With revTPSS, we obtain for ZrVSn [P4/nmm] a near-Fermi-level density of states (DOS, window half-width ≈ 0.2 eV) of 0.541 states/eV per atom.

Calculations on Sr₂Rh₇P₆ [P4̄2₁m] with r2SCAN yield an average volume per atom of 16.9 Å³ per atom. When it is measured, the volume is 16.77 Å³/atom (diffraction).

With HSE06, we obtain for Na4SeS [P4/mmm] a calculated band gap of 3.20 eV.

Calculations on 4H-SiC with an amorphous Er₀.₆Al₀.₄O₁.₅ overlayer with r2SCAN (remark: a learned potential made the glass) yield an insulator density of 6.628 g/cm^3 and an insulator ε∞ of 3.307.

With r2SCAN+rVV10 with HSE06 band edges, we obtain for CsPbF₃ (110) (Pm3̄m) grown on SiO₂ (101̄1) (P3₂21), fit 2 a valence band offset ΔEv (positive if lower in SiO₂) of 3.82 eV and a conduction band offset ΔEc (positive if lower in SiO₂) of -1.28 eV.

With r2SCAN, we obtain for SrRhPdSi2 [I-4m2] a zz component of the Pd electric-field-gradient tensor in its principal axis system of 2.42 ×10²¹ V/m², a palladium electric field gradient (EFG) asymmetry parameter of 0.00, an abs(CQ) for Pd of 38.6 MHz, a highest zero-field quadrupole resonance frequency of the Pd nuclei of 11.6 MHz, a zz component of the Si electric-field-gradient tensor in its principal axis system of 1.84 ×10²¹ V/m² and a silicon electric field gradient (EFG) asymmetry parameter of 0.94.

Calculations on Sr2CuPuS5 [Cmc21] with r2SCAN yield an absolute value of the spin moment μS at the Cu site (SOC included) of 0.16 Bohr magnetons and an absolute value of the spin moment μS at the Pu site (SOC included) of 3.74 Bohr magnetons.

With r2SCAN+U, we obtain for KNiAl₂(PO₄)₃·2H₂O [C2/c] (at a temperature of 300 K) a percentage ratio of third-order to harmonic forces under classical thermal sampling of 14 and a tunnelling contribution as a percentage of thermal conductivity of 33.

With r2SCAN+rVV10 with HSE06 band edges, we obtain for the point defect Li_Cd in ordered Mg₀.₂₅Cd₀.₇₅Te [I4̄2m] (Wyckoff position 2b at (0, 0, 0.5), most favourable chemical potential limit for the defect) an E_form at the VBM (q = +1) of 1.20 eV, an E_form at the VBM (q = 0) of 1.12 eV and an E_form at the VBM (q = -1) of 1.22 eV.

With r2SCAN, we obtain for YSn [Pnma] an imaginary part of the interband dielectric function at 3 eV of 15 and an imaginary part of the interband dielectric function at 5 eV of 9.3.

With r2SCAN + spin-orbit coupling, we obtain for electrons in CaAuSb [P63/mmc] (remark: The undoped crystal's own electrons and holes change the coefficient by 10 μV/K or more up to 10²⁰ per cm³ at 300 K, up to 10²⁰ at 600 K and up to 10²¹ at 900 K, and the second set's often at heavier doping and lower temperature too. Those values, of which some even have their sign reversed, hang on the overlap, and on giving electrons and holes the same relaxation time. r2SCAN can close a real gap) a S (300 K, doping 1e+18 cm⁻³) of 28 μV/K, a S (300 K, doping 1e+19 cm⁻³) of 25 μV/K, a S (300 K, doping 1e+20 cm⁻³) of -49 μV/K and a S (300 K, doping 1e+21 cm⁻³) of -42 μV/K.

Calculations on alpha-BaZn₂P₂ with r2SCAN yield a density of states effective mass for electrons of 0.50 m_e, an effective density of states at the conduction band edge at 300 K of 9e+18 cm^-3, an energy difference between the first and second conduction bands of 0.53 eV, an effective mass of a hole (m*h) of 0.49 m_e, a hole density-of-states effective mass of 0.56 m_e and a valence band effective density of states Nv at 300 K of 1.1e+19 cm^-3.